DFT results

As measured, VCoSi (Pnma) has a volume of 12.23 Å³/atom (293 K, diffraction). Within PET-OMat-S (machine-learned potential), VCoSi [Pnma] is found to have a volume per atom of 12.1 Å^3/atom.
Within r2SCAN, CuInSi2O6 [R32] is found to have a volume per atom of 8.8 Å^3/atom.